orthorhombic bismuthyl iodate (Pca21) (geometry optimized at the r²SCAN+rVV10 level) was studied in G0W0 from PBE, where its theoretical band gap equals 3.70 eV. Measurements on it find an optical gap of 3.13 eV (orthorhombic, powder, 298 K, indirect, UV-vis diffuse reflectance). CeNiBiH2 (P63/mmc) was studied in DFT-r2SCAN, where its states at the Fermi level equals 0.17 per eV per atom. Within PET-OMAD-S (machine-learned potential), tetragonal ordered Sc0.875Ga0.125N (P4/mmm) (remark: without LO-TO splitting) is found to have a highest zone-center phonon frequency of 701 cm-1. Within r2SCAN+rVV10, a-Ta2O5-Al2O3 (molar ratio 83:17) (remark: a learned potential made the glass; this method failed its lab check; its conductivities tend to be low) is found to have a Allen-Feldman thermal conductivity at 300 K of 0.664 W/(m K) and a thermal diffusivity at 300 K of 0.305 mm²/s. A N atom occupying an O lattice site (N_O) in orthorhombic magnesium tellurite molybdate (P21212) (Wyckoff position 4c at (0.23, 0.17, 0.21)) was studied in r2SCAN+rVV10 with HSE06 band edges (remark: further charges may be stable), where its transition level above valence band (+3/+1) equals 0.99 eV, its transition level below conduction band (+3/+1) equals 3.20 eV, its transition level above valence band (+1/0) equals 1.24 eV, its transition level below conduction band (+1/0) equals 2.96 eV, its transition level above valence band (0/-1) equals 1.39 eV and its transition level below conduction band (0/-1) equals 2.80 eV. Within r2SCAN+rVV10, rhombohedral AgSbSeS (R3m) is found to have an elastic constant (C11) of 78.8 GPa, an elastic constant (C12) of 75.0 GPa, an elastic constant (C13) of 16.7 GPa, an elastic constant (C33) of 44.1 GPa, an elastic constant (C44) of 11.9 GPa and an elastic constant (C14) of -5.4 GPa. A H interstitial (H_i) in CuAu-I-type GaSb0.5As0.5 (in the growth limit that most favours this defect) was studied in r2SCAN+rVV10 with HSE06 band edges, where its formation energy with Fermi level in mid gap equals 1.87 eV. Within r2SCAN+rVV10, a cubic ZrN(100)/cubic CaO(100) stack, fit 2 is found to have a shortest distance across of 2.29 Å and an interface dipole of 1.16 eV. Within r2SCAN with HSE06 band edges, I on Se's site in Ba2B4Se13 (P21/c) (site 4e at 0.46 0.23 0.94, in the growth that favours it most) is found to have a formation energy with Fermi level at valence band top (charge +1) of 0.99 eV, a formation energy with Fermi level at valence band top (charge 0) of 1.77 eV and a formation energy with Fermi level at valence band top (charge -1) of 2.74 eV. C18H10F2N2O4 (P-1) was studied in r2SCAN+rVV10, where its elastic constant (C11) equals 12.3 GPa, its elastic constant (C12) equals 11.5 GPa, its elastic constant (C13) equals 13.5 GPa, its elastic constant (C22) equals 16.7 GPa, its elastic constant (C23) equals 11.0 GPa and its elastic constant (C33) equals 40.8 GPa. Within r2SCAN and r2SCAN+rVV10, orthorhombic YAsTe (Pnma) is found to have a static dielectric constant of 24.4. wurtzite indium monoantimonide (P63mc) (temperature: 300) was studied in r2SCAN+rVV10, where its lattice thermal conductivity in its best direction at 300 K by the Boltzmann equation in r2SCAN equals 11.72 W/(m K), its mean lattice thermal conductivity with one isotope of each element at 300 K by the Boltzmann equation in r2SCAN equals 11.60 W/(m K), its free path beyond which half of the heat is carried at 300 K by the Boltzmann equation in r2SCAN equals 174.4 nm, its lattice thermal conductivity along a at 300 K by the Boltzmann equation in r2SCAN equals 11.72 W/(m K) and its lattice thermal conductivity along b at 300 K by the Boltzmann equation in r2SCAN equals 11.72 W/(m K). In the lab, InSb (F-43m) shows a thermal conductivity of 0.16 W/(cm K) (300 K, lattice part, n-type). Within DFT-r2SCAN, LaPd5Al2 (Immm) is found to have an electrons per atom (filled shells, Al 3p) of 1.9 and a band centre from the Fermi level (filled shells, Al 3p) of -3.52 eV. Mobile electrons in orthorhombic calcium hafnium oxide (Pnma) was studied in r2SCAN+SOC, where its highest power factor over relaxation time (300 K) equals 9.0 ×10¹⁰ W/(m K² s), its highest power factor over relaxation time (600 K) equals 32 ×10¹⁰ W/(m K² s) and its highest power factor over relaxation time (900 K) equals 56 ×10¹⁰ W/(m K² s). Within DFT-r2SCAN, monoclinic AgGa4Bi (C2/m) is found to have a mean Bader basin volume (Ag) of 19.9 Å³, a mean Bader basin volume (Ga) of 19.1 Å³ and a mean Bader basin volume (Bi) of 30.6 Å³. La2ZnPtO6 (P21/c) was studied in r2SCAN shifted to the HSE06 gap, where its refractive index at long wavelengths equals 2.29, its electronic permittivity equals 5.25, its refractive index at 589 nm equals 2.37, its birefringence at long wavelengths equals 0.025, its birefringence at 589 nm equals 0.028 and its Abbe number equals 21. In(101) on Mg-ended KMgF3(001) (cubic perovskite structure) was studied in r2SCAN+rVV10 with HSE06 band edges, where its electron barrier equals 4.26 eV. trigonal Ni2Ga2Sn (P-3m1) ((0001) biaxial strain, ε = -1.5%) was studied in r2SCAN+SOC (remark: doubtful), where its energy relative to the unstrained cell equals 4.825 meV/atom. Within DFT-r2SCAN, tetragonal Pt4GaSi (P4/mmm) is found to have a field gradient Vzz (Ga) of 0.17 ×10²¹ V/m², a field gradient's asymmetry (Ga) of 0.00, a quadrupole coupling size (Ga) of 0.709 MHz, a highest NQR line (Ga) of 0.355 MHz and a field gradient's asymmetry (Si) of 0.00. Within r2SCAN+U, the random-alloy phase of Ni0.25Mg0.75PdF6 (R-3) is found to have a mixing energy of 0.3 meV/atom, an interaction parameter of 0.011 eV per shared site, a net spin moment of 0.06 μB/atom, a density of 4.41 g/cm³ and a volume above Vegard's law of -0.1 %. A H interstitial (H_i) in triclinic Bi3In4S10 (P-1) was studied in DD-RSH-CAM, where its transition level above valence band (+1/-1) equals 1.44 eV and its transition level below conduction band (+1/-1) equals 0.19 eV. Within r2SCAN+rVV10+SOC, Zr2WV3 (R-3m) is found to have a density of states within about 0.2 eV of the Fermi level of 1.397 states/eV per atom. A Zr atom occupying a Sc lattice site (Zr_Sc) in rhombohedral Cs2LiScCl6 (R-3m) (crystallographic site 3b, atomic coordinates (0, 0, 0.5)) was studied in r2SCAN+rVV10 with HSE06 band edges (remark: further charges may be stable), where its zero phonon line (hole capture at charge 0) equals 4.02 eV, its mean phonon energy (hole capture at charge 0) equals 37 meV and its emission peak if radiative (hole capture at charge 0) equals 3.30 eV. triclinic V6O5F19 (P1) was studied in r2SCAN+U+rVV10, where its theoretical least direct gap equals 1.76 eV. MnGa2S4 (Pm) was studied in DFT-r2SCAN, where its mean electron effective mass equals 0.67 m_e. trigonal Sr3Al2SbO9 (P-3m1) was studied in DFT-r2SCAN, where its field gradient Vzz (Al) equals 0.06 ×10²¹ V/m², its field gradient's asymmetry (Al) equals 0.00, its quadrupole coupling size (Al) equals 0.222 MHz, its highest NQR line (Al) equals 0.067 MHz, its field gradient Vzz (Sb) equals -0.62 ×10²¹ V/m² and its field gradient's asymmetry (Sb) equals 0.00. Within DFT-r2SCAN, the (110) surface of rutile-type chromium(IV) oxide (top layer O, then Cr2O2) is found to have a moment within spheres of topmost atoms (Cr) of 1.71 μB. Rb5PaSe5 (C2/m) was studied in r2SCAN+rVV10, where its energy above hull equals 63 meV/atom, its cohesive energy equals 3.67 eV/atom, its density equals 4.19 g/cm³ and its formation energy with spin-orbit coupling equals -1.444 eV/atom. Within DFT-HSE06, triclinic Mo2(PO4)3 (P-1) is found to have a sizes of the largest moments within atomic spheres (Mo) of 1.10 μB. Within DFT-HSE06, monoclinic TbMoO4F (P21/c) (temperature: 300) is found to have a lattice thermal conductivity in its best direction at 300 K by the Boltzmann equation in HSE06 of 2.68 W/(m K), a mean lattice thermal conductivity with one isotope of each element at 300 K by the Boltzmann equation in HSE06 of 2.39 W/(m K), a share of the heat-carrying phonons' scattering that is by four-phonon collisions at 300 K by the Boltzmann equation in HSE06 of 15.8 %, a free path beyond which half of the heat is carried at 300 K by the Boltzmann equation in HSE06 of 24.3 nm, a lattice thermal conductivity along a at 300 K by the Boltzmann equation in HSE06 of 2.48 W/(m K) and a lattice thermal conductivity along b at 300 K by the Boltzmann equation in HSE06 of 2.17 W/(m K). farringtonite Mg3(PO4)2 (P21/c) was studied in HSEsol, where its volume equals 12.0 Å³/atom. Measurements on it find a volume of 12.24 Å³/atom (296 K, diffraction). rhombohedral CdMg6S7 (R3m) was studied in DFT-HSE06, where its theoretical smallest direct gap equals 3.402 eV.